Calculated properties

C11H11ClN2O3 (P-1) | r2SCAN+rVV10 | bulk modulus B 15 GPa
Cs4GeTe4 (P-43n) | r2SCAN+rVV10 | bulk modulus B 14 GPa
Cs2NaAl3F12 (R-3m) | r2SCAN | bulk modulus B 55 GPa
Cs2MgCl4 (Pnma) | r2SCAN+rVV10 | bulk modulus B 15 GPa
NaCl-type lanthanum monosulfide | rVV10 | bulk modulus B 81 GPa [lab value: bulk modulus 89 GPa]
Nb2Co6B (Fm-3m) | r2SCAN | bulk modulus B 222 GPa
MgSc7S8 (Fm-3m) | r2SCAN | bulk modulus B 103 GPa
thallium bismuth selenide (R-3m) | r2SCAN+rVV10 | bulk modulus B 43 GPa [lab value: bulk modulus 35.1 GPa (powder, equation of state under pressure)]
Ruddlesden-Popper Sr3Fe2O6 | r2SCAN | bulk modulus B 120 GPa
Ca2Rh2Sn3 (C2/m) | r2SCAN | bulk modulus B 79 GPa
titanium (R-3m) | r2SCAN | bulk modulus B 116 GPa [lab value: Ti (P63/mmc): bulk modulus 106.4 GPa (polycrystal, 293 K, resonant ultrasound spectroscopy)]
fluorite-type lutetium dihydride (Fm-3m) | r2SCAN | bulk modulus B 97 GPa